Simulation summary

According to r2SCAN+U+rVV10, SrMnSn2Br8 [P2/m] has a volume of 33 Å³/atom.
At the r2SCAN+D3(BJ)-ATM level, CuZn2GaTe4 [No. 121] shows a volume of 28 Å³/atom.
According to r2SCAN+rVV10, Fr2RbInI6 [No. 225] has a volume of 49 Å³/atom.
According to r²SCAN, Pd8PtZn2 [No. 12] has a volume of 15 Å³/atom.
According to r²SCAN, RbMnHfS3 [No. 63] has a volume of 23 Å³/atom.
Experiment gives EuPdIn (Pnma) a volume of 23.71 Å³/atom (diffraction). At the r²SCAN level, EuPdIn [No. 189] shows a volume of 24 Å³/atom.
At the r2SCAN+rVV10 level, KZn2Cl5 [No. 11] shows a volume of 29 Å³/atom.
According to GGA-PBEsol, In3GaAs2Sb2 [No. 25] has a volume of 30 Å³/atom.